* K2Ca2(SO4)3 (space group P213): DFT (r2SCAN) ΔE_hull 16 meV/atom, E_coh per atom 4.82 eV per atom, D_calc 2.58 g/cm3 [measured: density = 2.615 g/cm³ (calcium langbeinite, cubic, high-temperature phase, above 184 C, X-ray)]
* ditin trioxide (space group R3̄): r²SCAN+rVV10 shifted to the HSE06 gap n(E ⊥ c) at 589 nm 2.21, refractive index n in the crystallographic c direction at λ = 589 nm 2.11
* K2MgZr2Se6 (space group C2/m), at 300 K: r²SCAN+rVV10 κ_L,a 2.1 W/m-K, lattice thermal conductivity along [010] 1.7 W/m-K, lattice thermal conductivity along the c axis 1.1 W/m-K
* Rb2MnGeTe4 (space group I-42m): r²SCAN+rVV10 ΔE_hull 0.0 meV/atom, E_coh per atom 3.14 eV per atom, D_calc 4.92 g/cm3, heat of formation with spin-orbit effects included -0.735 eV per atom
* TiW3 (space group Fm-3m): DFT (r2SCAN) vibrational free energy F_vib at T = 50 K 33 meV/atom, vibrational free energy F_vib at T = 100 K 30 meV/atom, vibrational free energy F_vib at T = 200 K 13 meV/atom, vibrational free energy F_vib at T = 298 K -14 meV/atom, vibrational free energy F_vib at T = 600 K -141 meV/atom, vibrational free energy F_vib at T = 1000 K -368 meV/atom
* LiSrTa₂O₇H (space group Ama2): DFT (r2SCAN) inverse volume compressibility 57.3 GPa
* InSc₂YP (space group P4/mmm): r²SCAN+D3(BJ)-ATM DOS within ~0.4 eV of E_F 0.453 states/eV per atom
* bismuth orthoniobate (space group Cmc2₁): HISS (remark: without LO-TO splitting) top zone-centre optical mode 934 cm⁻¹ [measured: BiNbO4 (Pnna): highest zone-centre phonon = 894 cm⁻¹ (powder, Raman scattering at room temperature)]
* high-temperature barium metagermanate, substitutional Al on the Ge site (Al_Ge): r²SCAN with HSE06 band edges donor level (0/+1) above E_v 0.86 eV, donor level (0/+1) below E_c 4.63 eV, acceptor level (−1/0) above E_v 1.66 eV, acceptor level (−1/0) below E_c 3.83 eV
* Mg₂BiSbO₆ (space group R3): hybrid DFT (HSE06) optical dielectric constant 4.27, real part of the refractive index 2.07, Δn 0.003, sub-bandgap reflectance 0.121, electronic contribution to the polarizability 15.1 Å³ per formula unit
* Ir₃NiSr₂Sb₄ (space group P4̄m2): DFT (r2SCAN) density of states at the Fermi level 0.53 per eV per atom
* HfO2 (space group P42/nmc): DFT (r2SCAN) D_calc 10.50 g/cm3, unit-cell parameter a 3.577 Å, cell length c 5.203 Å, average bond length from Hf to its 4 closest atoms 2.059 Å [measured: HfO2 (phase not stated): density = 10.2 g/cm³]